DFT results

DFT-r2SCAN predicts that cubic PbPdSb (F-43m) has a volume of 24.8 Å³ per atom.
MACE-MPA-0 (machine-learned potential) gives tetragonal InZrN2 (P4/mmm) (1 + 1 superlattice) a volume of 12.8 Å³ per atom.
DFT-r2SCAN gives rhombohedral Ga2BeMn4Ti (R-3m) a volume of 13.5 Å³ per atom.
DFT-r2SCAN predicts that Na6OS2 (P-62m) has a volume of 18.0 Å³ per atom.
r²SCAN+rVV10 predicts that B2 LaSb has a volume of 30.8 Å³ per atom. Experiment gives LaSb (Fm-3m) a volume of 34.17 Å³/atom (diffraction).
DFT (LDA) predicts that rhombohedral NaP3 (R-3m) has a volume of 28.6 Å³ per atom.
DFT-r2SCAN predicts that InSnGeTe (P-3m1) has a volume of 33.1 Å³ per atom.
DFT-r2SCAN predicts that rhombohedral Mn3CuO4 (R3m) has a volume of 12.3 Å³ per atom.
DFT-r2SCAN gives tetragonal Sn2Ni3Sc2 (P-4m2) a volume of 16.8 Å³ per atom.
r²SCAN+D4 gives wurtzite CdSe (P63mc) a volume of 28.6 Å³ per atom. Measurements on CdSe (P63mc) find a volume of 28.05 Å³/atom (diffraction).
DFT-PBE gives monoclinic W2VLu2Si4 (P21/c) a volume of 16.1 Å³ per atom.
vdW-DF3-opt2 predicts that GeAs2Te4 (R3m) has a volume of 27.1 Å³ per atom.
DFT-PBEsol predicts that rhombohedral VB2 (R-3m) has a volume of 8.2 Å³ per atom. As measured, VB2 (P6/mmm) has a volume of 7.93 Å³/atom (295 K, diffraction).
r²SCAN+rVV10 predicts that orthorhombic NaC4 (Cmcm) (no spin) has a volume of 10.4 Å³ per atom.
DFT-PBE gives wurtzite SiC (+3% biaxial strain in the (10-10) plane) a volume of 11.0 Å³ per atom. Experiment gives unstrained SiC (P63mc) a volume of 10.34 Å³/atom (diffraction).
r²SCAN+rVV10 predicts that orthorhombic La2PbS4 (Pnma) has a volume of 26.5 Å³ per atom.
DFT-PBE predicts that hexagonal In3Li (P63/mmc) has a volume of 24.2 Å³ per atom.
DFT-r2SCAN predicts that orthorhombic NiMn2Si6 (Cmmm) has a volume of 12.7 Å³ per atom.
r²SCAN+rVV10 gives double perovskite CaBa2TeO6 a volume of 14.7 Å³ per atom.
DFT-PBEsol gives La2MnCoSi2 (P-4m2) a volume of 19.3 Å³ per atom.
r²SCAN+rVV10 predicts that tetragonal InI2Cl (I4/mmm) has a volume of 34.5 Å³ per atom.
PET-OMAD-S (machine-learned potential) predicts that tetragonal Ru2YSi2 (I4/mmm) has a volume of 16.2 Å³ per atom.
DFT-PBEsol predicts that RbYTe2 (R-3m) has a volume of 35.9 Å³ per atom.
DFT-HSE06 gives orthorhombic Zn5SeS4 (Imm2) a volume of 20.6 Å³ per atom.
DFT-r2SCAN predicts that hexagonal Pt3B2 (P63/mmc) (no spin) has a volume of 12.3 Å³ per atom.
r²SCAN+rVV10 predicts that orthorhombic Bi2SeS2 (Pnma) has a volume of 26.1 Å³ per atom.
MACE-MPA-0 (machine-learned potential) gives cubic Ga4Mn (Im-3m) a volume of 17.9 Å³ per atom.
DFT-r2SCAN gives monoclinic Sb2S3 (P21/m) a volume of 26.3 Å³ per atom. Experimentally, Sb2S3 (Pnma) has a volume of 24.38 Å³/atom (293 K, diffraction).
rev-vdW-DF2 gives tetragonal BiInCu (I4mm) a volume of 23.0 Å³ per atom.
r²SCAN+rVV10 gives cubic Be4AgLi (F-43m) a volume of 10.0 Å³ per atom.
PET-MAD-S 1.6 (machine-learned potential) predicts that Mo (Im-3m) (at 7.5 GPa) has a volume of 15.2 Å³ per atom. As measured, Mo (Im-3m) at ambient pressure has a volume of 15.57 Å³/atom (diffraction).
DFT-r2SCAN predicts that tetragonal InAgSe2 has a volume of 28.1 Å³ per atom. Experimentally, it has a volume of 27.00 Å³/atom (diffraction).